{"formula": "Ba8HfO24Ti7", "sg": "I4mm", "xc": "hybrid DFT (HSE06)", "theoretical band gap [eV]": 3.34}
{"formula": "HfZr4Zn5", "sg": "P4/mmm", "case": "-0.8% uniaxial strain along [100]", "xc": "HSEsol+SOC", "theoretical band gap [eV]": 0.00}
{"formula": "Nb2O8Pd3", "sg": "P-1", "xc": "rVV10", "theoretical band gap [eV]": 0.33}
{"formula": "RbSe4TlY2", "sg": "P-6m2", "xc": "revPBE0", "theoretical band gap [eV]": 3.13}
{"formula": "AgNbO3", "sg": "Pbcm", "case": "on the r2SCAN structure", "xc": "CAM-B3LYP", "theoretical band gap [eV]": 6.26, "experiment": "band gap = 2.8 eV (polycrystal, UV-vis absorption)"}
{"formula": "AgAu5Pt2", "sg": "I4/mmm", "case": "ε_[110] = -3%, uniaxial", "xc": "DFT (LDA)", "theoretical band gap [eV]": 0.00}
{"formula": "AgCrHfS4", "sg": "P2/m", "xc": "hybrid DFT (HSE06)", "theoretical band gap [eV]": 1.73}
{"formula": "In3NpF7", "sg": "Cm", "xc": "r²SCAN+U", "theoretical band gap [eV]": 1.82}
{"formula": "VTa3Nb2C6", "sg": "P3m1", "xc": "hybrid DFT (HSE06)", "theoretical band gap [eV]": 0.00}
{"formula": "Ta5Te8", "sg": "C2/m", "xc": "hybrid DFT (HSE06)", "theoretical band gap [eV]": 0.00}
{"formula": "SiCF8", "sg": "P-43m", "xc": "hybrid DFT (HSE06)", "theoretical band gap [eV]": 10.55}
{"formula": "Al4Ga2O9", "sg": "P-3c1", "xc": "r²SCANh", "theoretical band gap [eV]": 6.61}
{"formula": "In2Al4N5P", "sg": "P3m1", "xc": "hybrid DFT (HSE06)", "theoretical band gap [eV]": 0.00}
{"formula": "IrO6PaRb", "sg": "Imma", "xc": "DFT (r2SCAN)", "theoretical band gap [eV]": 0.44}
{"formula": "AuCl3", "sg": "P2_1/c", "case": "+3% (001) biaxial strain", "xc": "HSE06@PBE", "theoretical band gap [eV]": 2.49}
{"formula": "BaTe2Tl2", "sg": "R-3m", "xc": "HSE06+D3", "theoretical band gap [eV]": 1.63}
{"formula": "BaNPt", "sg": "P4_2/mmc", "case": "shear strain of +6.75% between the [100] and [001] directions", "xc": "DFT (r2SCAN)", "theoretical band gap [eV]": 0.00}
{"formula": "KSnH", "sg": "Ama2", "xc": "DFT (PBEsol)", "theoretical band gap [eV]": 0.37}
{"formula": "BiTe2", "sg": "C2/m", "xc": "hybrid DFT (HSE06)", "theoretical band gap [eV]": 0.70}
{"formula": "N2TaZr", "sg": "P-62m", "xc": "MS2", "theoretical band gap [eV]": 0.00}
{"formula": "Cs8Ga11", "sg": "R-3c", "xc": "hybrid DFT (HSE06)", "theoretical band gap [eV]": 0.00}
{"formula": "AgMnOS", "sg": "P4/nmm", "xc": "DFT (r2SCAN)", "theoretical band gap [eV]": 0.00}
{"formula": "Ca2I6Mn", "sg": "R-3", "xc": "hybrid DFT (HSE06)", "theoretical band gap [eV]": 4.21}
{"formula": "purple plague (Al2Au)", "sg": "Fm-3m", "xc": "HSEsol+SOC", "theoretical band gap [eV]": 0.00, "experiment": "band gap = 0 eV (a metal, no gap)"}
{"formula": "C14H7N4O12Rb", "sg": "P-1", "xc": "r²SCAN+rVV10", "theoretical band gap [eV]": 2.32}
{"formula": "AgCo3Ni2", "sg": "P-6m2", "case": "(11-20)-oriented surface, film thickness 7.6 Å", "xc": "HISS", "theoretical band gap [eV]": 0.00}
{"formula": "NTi3Zn2", "sg": "P4_132", "xc": "DFT (r2SCAN)", "theoretical band gap [eV]": 0.00}
{"formula": "C3GaGe2NSi", "sg": "Pm", "xc": "TASK", "theoretical band gap [eV]": 2.99}
{"formula": "Al4Mn13O28Sb2Si2", "sg": "C2/m", "xc": "hybrid DFT (HSE06)", "theoretical band gap [eV]": 2.88}
{"formula": "BeP2Sr2", "sg": "Cmc2_1", "xc": "DFT (r2SCAN)", "theoretical band gap [eV]": 0.00}
{"formula": "Br5Fr2Na3", "sg": "C2/m", "xc": "DD-r²SCANH", "theoretical band gap [eV]": 6.71}
{"formula": "F5Fe6O7", "sg": "C2", "xc": "hybrid DFT (HSE06)", "theoretical band gap [eV]": 1.81}